Computed values

crystal  space group  system  functional  electronic heat capacity coefficient [mJ/(mol K²)]  measured
hexagonal FeGe  P6/mmm  -  PBEsol+DMFT  51.70  FeGe (P213): Sommerfeld coefficient = 10.6 mJ/(mol K²) (at low temperatures, from the heat capacity, on single crystals)
SrMn2N3  No. 63  lattice parameters set to BaMn2N3 values  PBEsol+DMFT  13.050  -